Sr3CoRhO6 (space group C2/c), at 300 K by r2SCAN+U → lattice heat conductivity 2.1 W/m-K, lattice thermal conductivity κ_pure of isotopically pure material 2.1 W/m-K, phonon thermal conductivity for a grain size of 100 nm 1.8 W/m-K, thermal diffusivity of the lattice 0.80 mm²/s, isochoric heat capacity per unit volume 2.58 MJ/(m³ K), heat-capacity-weighted anharmonic phonon linewidth as a percentage of frequency 4.6
Mg3N2 (space group P63/mmc), for T = 300 K by r2SCAN → κ_ph ∥ a 10 W/m-K, LTC along the b-axis 10 W/m-K, lattice thermal conductivity κ_l in the c direction 15 W/m-K
AgZn2AlO4 (space group I-42m), at 300 K by r2SCAN → lattice heat conductivity 4.3 W/m-K, lattice thermal conductivity κ_pure of isotopically pure material 4.4 W/m-K, phonon thermal conductivity for a grain size of 100 nm 3.3 W/m-K, thermal diffusivity of the lattice 1.6 mm²/s, isochoric heat capacity per unit volume 2.65 MJ/(m³ K), heat-capacity-weighted anharmonic phonon linewidth as a percentage of frequency 2.4
SrGe2B2O8 (space group Pnma), for T = 600 K by r2SCAN → lattice heat conductivity 2.0 W/m-K, lattice thermal conductivity κ_pure of isotopically pure material 2.0 W/m-K, phonon thermal conductivity for a grain size of 100 nm 1.7 W/m-K, thermal diffusivity of the lattice 0.66 mm²/s, isochoric heat capacity per unit volume 3.00 MJ/(m³ K), heat-capacity-weighted anharmonic phonon linewidth as a percentage of frequency 4.3
ZnMnCr2O6 (space group R3), at 600 K by r2SCAN+U → lattice heat conductivity 5.9 W/m-K, lattice thermal conductivity κ_pure of isotopically pure material 5.9 W/m-K, phonon thermal conductivity for a grain size of 100 nm 4.1 W/m-K, thermal diffusivity of the lattice 1.5 mm²/s, isochoric heat capacity per unit volume 3.89 MJ/(m³ K), heat-capacity-weighted anharmonic phonon linewidth as a percentage of frequency 2.1
GaTe (space group R-3m), for T = 300 K by r2SCAN+rVV10 → κ_ph ∥ a 14 W/m-K, LTC along the b-axis 14 W/m-K, lattice thermal conductivity κ_l in the c direction 1.6 W/m-K; vs observed: GaTe (C2/m): thermal conductivity = 8 W/(m K) (single crystal, 300 K, laser flash)
Ag2SnTe3 (space group Cmc21), for T = 300 K by r2SCAN+rVV10 → κ_ph ∥ a 0.64 W/m-K, LTC along the b-axis 0.55 W/m-K, lattice thermal conductivity κ_l in the c direction 0.67 W/m-K
BaGeTeO6 (space group P312), for T = 600 K by r2SCAN → lattice heat conductivity 4.0 W/m-K, lattice thermal conductivity κ_pure of isotopically pure material 4.1 W/m-K, phonon thermal conductivity for a grain size of 100 nm 3.3 W/m-K, thermal diffusivity of the lattice 1.6 mm²/s, isochoric heat capacity per unit volume 2.58 MJ/(m³ K), heat-capacity-weighted anharmonic phonon linewidth as a percentage of frequency 2.5
MgTiIrGa (space group F-43m), at 600 K by r2SCAN → lattice heat conductivity 4.1 W/m-K, lattice thermal conductivity κ_pure of isotopically pure material 4.1 W/m-K, phonon thermal conductivity for a grain size of 100 nm 3.4 W/m-K, thermal diffusivity of the lattice 1.5 mm²/s, isochoric heat capacity per unit volume 2.71 MJ/(m³ K), heat-capacity-weighted anharmonic phonon linewidth as a percentage of frequency 2.3
HfF4 (space group P21/c), for T = 300 K by r2SCAN → lattice heat conductivity 4.7 W/m-K, lattice thermal conductivity κ_pure of isotopically pure material 4.7 W/m-K, phonon thermal conductivity for a grain size of 100 nm 3.6 W/m-K, thermal diffusivity of the lattice 1.6 mm²/s, isochoric heat capacity per unit volume 2.89 MJ/(m³ K), heat-capacity-weighted anharmonic phonon linewidth as a percentage of frequency 2.4
La4Zr3O12 (space group P-1), for T = 600 K by r2SCAN → κ_ph ∥ a 2.5 W/m-K, LTC along the b-axis 2.7 W/m-K, lattice thermal conductivity κ_l in the c direction 2.3 W/m-K
La2FeSbO7 (space group Imma), for T = 600 K by r2SCAN+U → κ_ph ∥ a 1.5 W/m-K, LTC along the b-axis 1.9 W/m-K, lattice thermal conductivity κ_l in the c direction 1.7 W/m-K
Ag2Sc2ZrS6 (space group P-31m), for T = 300 K by r2SCAN → lattice heat conductivity 0.94 W/m-K, lattice thermal conductivity κ_pure of isotopically pure material 0.95 W/m-K, phonon thermal conductivity for a grain size of 100 nm 0.90 W/m-K, thermal diffusivity of the lattice 0.51 mm²/s, isochoric heat capacity per unit volume 1.85 MJ/(m³ K), heat-capacity-weighted anharmonic phonon linewidth as a percentage of frequency 7.1
Ba2HfTiN4 (space group P4mm), at 300 K by r2SCAN → κ_ph ∥ a 7.7 W/m-K, LTC along the b-axis 7.7 W/m-K, lattice thermal conductivity κ_l in the c direction 4.8 W/m-K
NiTeO4 (space group Imma), at 300 K by r2SCAN+U → lattice heat conductivity 15 W/m-K, lattice thermal conductivity κ_pure of isotopically pure material 15 W/m-K, phonon thermal conductivity for a grain size of 100 nm 8.3 W/m-K, thermal diffusivity of the lattice 6.3 mm²/s, isochoric heat capacity per unit volume 2.33 MJ/(m³ K), heat-capacity-weighted anharmonic phonon linewidth as a percentage of frequency 1.3
Sr2InGaO5 (space group Cmc21), for T = 300 K by r2SCAN → lattice heat conductivity 4.8 W/m-K, lattice thermal conductivity κ_pure of isotopically pure material 4.9 W/m-K, phonon thermal conductivity for a grain size of 100 nm 3.5 W/m-K, thermal diffusivity of the lattice 1.9 mm²/s, isochoric heat capacity per unit volume 2.50 MJ/(m³ K), heat-capacity-weighted anharmonic phonon linewidth as a percentage of frequency 2.1
2H-AgGaO2 (space group P63/mmc), for T = 600 K by r2SCAN → κ_ph ∥ a 8.8 W/m-K, LTC along the b-axis 8.8 W/m-K, lattice thermal conductivity κ_l in the c direction 12 W/m-K
tetragonal Ba2MgSi2O7, for T = 300 K by r2SCAN → lattice heat conductivity 3.6 W/m-K, lattice thermal conductivity κ_pure of isotopically pure material 3.7 W/m-K, phonon thermal conductivity for a grain size of 100 nm 2.4 W/m-K, thermal diffusivity of the lattice 1.9 mm²/s, isochoric heat capacity per unit volume 1.93 MJ/(m³ K), heat-capacity-weighted anharmonic phonon linewidth as a percentage of frequency 2.0
B13C2 (space group R-3m), at 600 K by r2SCAN (remark: metallic, and in good metals electrons carry most of the heat; by r2SCAN, their part is 16 W/(m K) at 300 K; the lattice part leaves out scattering by electrons, so may be too high) → κ_ph ∥ a 40 W/m-K, LTC along the b-axis 40 W/m-K, lattice thermal conductivity κ_l in the c direction 36 W/m-K
CaAlAsO (space group P63mc), at 600 K by r2SCAN → lattice heat conductivity 4.4 W/m-K, lattice thermal conductivity κ_pure of isotopically pure material 4.4 W/m-K, phonon thermal conductivity for a grain size of 100 nm 3.4 W/m-K, thermal diffusivity of the lattice 2.1 mm²/s, isochoric heat capacity per unit volume 2.13 MJ/(m³ K), heat-capacity-weighted anharmonic phonon linewidth as a percentage of frequency 3.1
AgCuF4 (space group P21/c), for T = 300 K by r2SCAN → κ_ph ∥ a 2.8 W/m-K, LTC along the b-axis 2.2 W/m-K, lattice thermal conductivity κ_l in the c direction 1.8 W/m-K
LaCrOS2 (space group Pnma), for T = 600 K by r2SCAN → κ_ph ∥ a 2.5 W/m-K, LTC along the b-axis 5.8 W/m-K, lattice thermal conductivity κ_l in the c direction 2.0 W/m-K
CdBeTe2 (space group I-42d), for T = 300 K by r2SCAN+rVV10 → lattice heat conductivity 6.6 W/m-K, lattice thermal conductivity κ_pure of isotopically pure material 6.7 W/m-K, phonon thermal conductivity for a grain size of 100 nm 2.9 W/m-K, thermal diffusivity of the lattice 4.8 mm²/s, isochoric heat capacity per unit volume 1.36 MJ/(m³ K), heat-capacity-weighted anharmonic phonon linewidth as a percentage of frequency 0.82
SrGa2S4 (space group Cccm), at 300 K by r2SCAN → κ_ph ∥ a 6.5 W/m-K, LTC along the b-axis 2.5 W/m-K, lattice thermal conductivity κ_l in the c direction 2.5 W/m-K